Simulation summary

* tetragonal ordered In0.75Al0.25Sb (P-4m2): PBEsol compression modulus 45 GPa
* orthorhombic ordered PtTe0.5S0.5 (Fmmm): PBEsol compression modulus 101 GPa
* Ba3SrO4 (Pm-3m): r2SCAN compression modulus 79 GPa
* rhombohedral ordered Cd0.5Zn0.5O (R3m): PET-OMat-S (machine-learned potential) compression modulus 102 GPa
* monoclinic ordered Zr0.5Ti0.5SnS4 (P2): MACE-MPA-0+D3(BJ) (machine-learned potential) compression modulus 44 GPa
* triclinic Mg8O7(OH)2 (P-1): r2SCAN+rVV10 compression modulus 142 GPa
* rock-salt LaP (Fm-3m): PBEsol compression modulus 78 GPa [measured: bulk modulus = 67 GPa]
* TiTaVC3 (I4mm): PBEsol compression modulus 308 GPa
* hexagonal SnCu (P63/mmc), in the AlCu lattice: PET-MAD-S 1.6 (machine-learned potential) compression modulus 326 GPa
* zincblende boron phosphide, -3% isotropic strain within the (001) plane: PBEsol compression modulus 201 GPa [measured: unstrained BP (zinc blende, F-43m): bulk modulus = 173 GPa (elastic measurements)]
* HgTe (F-43m): WC compression modulus 42 GPa [measured: bulk modulus = 42.3 GPa]
* cubic NaSrTlSn (F-43m): r2SCAN compression modulus 29 GPa